RbMnF<sub>4</sub>·H<sub>2</sub>O (space group C2/c, No. 15), (10-1)-oriented surface, H-terminated, with HO beneath, from the bulk band edges | HSE06 | CBM depth below vacuum 3.5 eV
Ba<sub>2</sub>NiF<sub>6</sub> (space group I4/mmm, No. 139), (001)-oriented surface, NiF<sub>2</sub>-terminated, with F beneath, from the bulk band edges | HSE06 | CBM depth below vacuum 0.9 eV
GdScO3 (space group P63/mmc), (10-10) surface, ending in ScO2 over Gd2O2, from the bulk band edges | HSE06 | CBM depth below vacuum 1.6 eV
CsCoCl<sub>3</sub>·2H<sub>2</sub>O (space group Pcca, No. 54), (100)-oriented surface, CsCl-terminated, with H beneath, from the bulk band edges | HSE06 | CBM depth below vacuum 1.9 eV
orthorhombic GeS, freestanding sheet, 4 layers thick | LDA | CBM depth below vacuum 3.9 eV; vs experiment: GeS (Pnma): surface electron affinity = 4.11 eV (photoemission ionisation energy minus band gap)
ordered Cd<sub>0.8</sub>Hg<sub>0.2</sub>S<sub>0.8</sub>Te<sub>0.2</sub> (space group Cm, No. 8), (010)-oriented surface, thickness t = 8.4 Å | HSE06 | CBM depth below vacuum 4.0 eV
MgGa2SnAs4 (space group I-42m), (110) surface, ending in half a plane of Ga2As2 over MgSnAs2, from the bulk band edges | HSE06 | CBM depth below vacuum 3.9 eV
CsTbP<sub>4</sub>O<sub>12</sub> (space group P2<sub>1</sub>, No. 4), (001)-oriented surface, terminated by O (out of 3 O), with P, 2 O (out of 3 O) and CsO beneath, from the bulk band edges | r2SCAN (remark: 4f levels left out) | CBM depth below vacuum 2.3 eV
ordered In<sub>0.25</sub>Ga<sub>0.75</sub>As<sub>0.25</sub>Sb<sub>0.75</sub> (space group R3m, No. 160), (11-20)-oriented surface, thickness t = 8.6 Å | HSE06 | CBM depth below vacuum 3.7 eV
GaTeSiAs, freestanding sheet, parallel bilayer, Te-on-Te stacking | PBEsol+D3(BJ) (remark: doubtful) | CBM depth below vacuum 4.4 eV
SrGeN<sub>2</sub> (space group P2<sub>1</sub>/c, No. 14), (001)-oriented surface, thickness t = 13.1 Å | HSE12s+SOC | CBM depth below vacuum 1.3 eV
Cs<sub>2</sub>SnCl<sub>3</sub>Br (space group I4mm, No. 107), (100)-oriented surface, thickness t = 11.0 Å | PBEsol | CBM depth below vacuum 2.5 eV
Sr3Fe2WO9 (space group C2/m), (110) surface, ending in half a plane of Fe over O (out of SrO3), half a plane of Fe, SrO2 (out of SrO3), half a plane of Fe and SrO, from the bulk band edges | r2SCAN+U | CBM depth below vacuum 2.4 eV
åkermanite-type Sr<sub>2</sub>CoSi<sub>2</sub>O<sub>7</sub>, (110)-oriented surface, terminated by a half-occupied layer of Co, with 2 O beneath, from the bulk band edges | r2SCAN+U | CBM depth below vacuum 1.4 eV
Nb3Se5Cl7 (space group P21/m), (100) surface, ending in 2 Cl over Se, Nb and Se2Cl, from the bulk band edges | HSE06 | CBM depth below vacuum 4.4 eV
CdCN<sub>2</sub> (space group R-3m, No. 166), (10-14)-oriented surface, N-terminated, with CdC beneath, from the bulk band edges | r2SCAN | CBM depth below vacuum 2.8 eV
Pb<sub>3</sub>S<sub>2</sub>Se (space group Immm, No. 71), (010)-oriented surface, thickness t = 12.0 Å | r2SCAN | CBM depth below vacuum 3.0 eV
CaCu<sub>3</sub>O<sub>4</sub> (space group Pm-3n, No. 223), (100)-oriented surface, terminated by a half-occupied layer of CaCu<sub>2</sub>, with CuO<sub>4</sub> beneath, from the bulk band edges | HSE06 | CBM depth below vacuum 1.3 eV
NiGeO<sub>3</sub> (space group Pmma, No. 51), (001)-oriented surface, O-terminated, with Ge and 2 O beneath, from the bulk band edges | r2SCAN+U | CBM depth below vacuum 5.8 eV
TaMo3ReS10, nanosheet | optB88-vdW | CBM depth below vacuum 4.8 eV
La<sub>3</sub>SbS<sub>6</sub> (space group Cmc2<sub>1</sub>, No. 36), (010)-oriented surface, Sb-terminated, with 2 S, S and 3 La beneath, from the bulk band edges | r2SCAN+rVV10 | CBM depth below vacuum 4.0 eV
Na<sub>2</sub>LiGaAs<sub>2</sub> (space group Cmce, No. 64), (110)-oriented surface, Na-terminated, with As and Ga beneath, from the bulk band edges | HSE06 | CBM depth below vacuum 2.8 eV
pre-perovskite PbTiO3 (space group I4/m), (001) surface, ending in half a plane of PbTiO3 over PbTiO3, from the bulk band edges | r2SCAN | CBM depth below vacuum 3.3 eV
cubic LaCrO<sub>3</sub>, (211)-oriented surface, terminated by a half-occupied layer of O, with LaCrO beneath, from the bulk band edges | r2SCAN+U | CBM depth below vacuum 2.7 eV